Formula & Symmetry & System & Theory & Remark & Result & expt. \\
\hline
Cs$_{2}$Co$_{2}$O$_{5}$ & C2/m, #12 & - & r2SCAN+U & - & calculated smallest direct gap 1.77 eV & - \\
LiBa$_{2}$SbTe & P$\bar{6}$m2, #187 & - & r2SCAN+rVV10 & - & calculated E$_{g}$ 1.3 eV & - \\
RbHClF & Cm, #8 & - & r²SCAN & - & cell volume per atom 25 Å³ per atom & - \\
Zn$_{3}$CdTe$_{4}$ & P$\bar{4}$3m, #215 & - & GGA-PBE & doubtful: it includes the strain energy of another functional's geometry & CdTe–ZnTe mixing energy (F$\bar{4}$3m endmembers as reference) 9.745 meV per atom & - \\
Ba$_{2}$Rh$_{3}$Pb & P6$_{3}$/mmc, #194 & - & r²SCAN & - & volumetric mass density 9.64 g/cm³; cohesive energy per atom 4.10 eV atom⁻¹; density of states at the Fermi energy 0.75 per eV per atom & - \\
L11 PtCu & R-3m & +2% biaxial strain in the (0001) plane & r²SCAN & - & cell volume per atom 14 Å³ per atom & - \\
CuAl2-type Ta$_{2}$Ni & - & - & GGA-PBEsol & - & volumetric mass density 15.30 g/cm³; average distance from each atom to its closest neighbor 2.543 Å; lattice parameter a 6.161 Å; unit-cell parameter c 4.810 Å; average distance from the Ni site to its 10 nearest neighbors 2.571 Å & a = 6.197, c = 4.86 Å (diffraction) \\
zinc-blende GaAs & F-43m & +3% uniaxial strain along [001] & GGA-PBEsol & - & lowest Γ-point phonon frequency excluding acoustic modes (imaginary reported as negative) 263.0 1/cm; average lattice thermal conductivity at 300 K 34.71 W/m·K; κ$_{lat}$ ⊥ c at 300 K 34.07 W/m·K; c-axis lattice thermal conductivity at 300 K 35.98 W/m·K; mean phonon thermal conductivity κ$_{ph}$ at 300 K, excluding phonon-isotope scattering 35.40 W/m·K & unstrained GaAs (F-43m): thermal conductivity 46 W/(m K) (typical value), thermal conductivity 0.46 W/(cm K) (high resistivity) \\
Sr$_{2}$ZrReO$_{6}$ & Pmc2$_{1}$, #26 & - & r²SCAN & - & calculated E$_{g}$ 1.4 eV & - \\
LiI & P63mc & - & PET-OMAD-S (machine-learned potential) & - & Debye temperature derived from elastic moduli 107.4 K & LiI (rock salt, Fm-3m): Debye temperature 179.8 K (single crystal, 295 K, from elastic constants, from Hill average velocities, ultrasonic pulse) \\
Fe$_{3}$F$_{8}$ & C2/m, #12 & - & r2SCAN+U & - & volumetric mass density 3.79 g/cm³; ΔE vs. competing phases 79 meV per atom & - \\
WNbMo$_{2}$ & Fm$\bar{3}$m, #225 & - & r²SCAN & - & lowest Γ-point phonon frequency excluding acoustic modes (imaginary reported as negative) 186.4 1/cm; electronic MFP λ$_{e}$ (T = 300 K) 16.21 nm & - \\
GaP (gallium phosphide) & - & +1.6% biaxial strain in the (001) plane, other dimensions held & GW (G0W0@LDA) & - & calculated E$_{g}$ 2.1 eV & unstrained GaP (cubic, F-43m): band gap 2.26 eV (300 K) \\
Cu$_{3}$BrCl$_{2}$ & I$\bar{4}$m2, #119 & - & r2SCAN+rVV10 & - & bulk modulus 58 GPa & - \\
Sr$_{2}$Fe$_{2}$O$_{5}$ & C2/c, #15 & - & r2SCAN+rVV10 & - & magnetic moment 0.0 μ_B/atom & - \\
AgInSe$_{2}$ (silver indium selenide) & R$\bar{3}$m, #166 & - & GGA-PBE & - & average DOS within approximately ±0.2 eV of the Fermi level 0.311 states/eV per atom; mean carrier speed at the Fermi energy 4.166 10⁵ m/s; C11 95.65 GPa; C12 42.11 GPa; C13 45.84 GPa; C33 81.30 GPa & - \\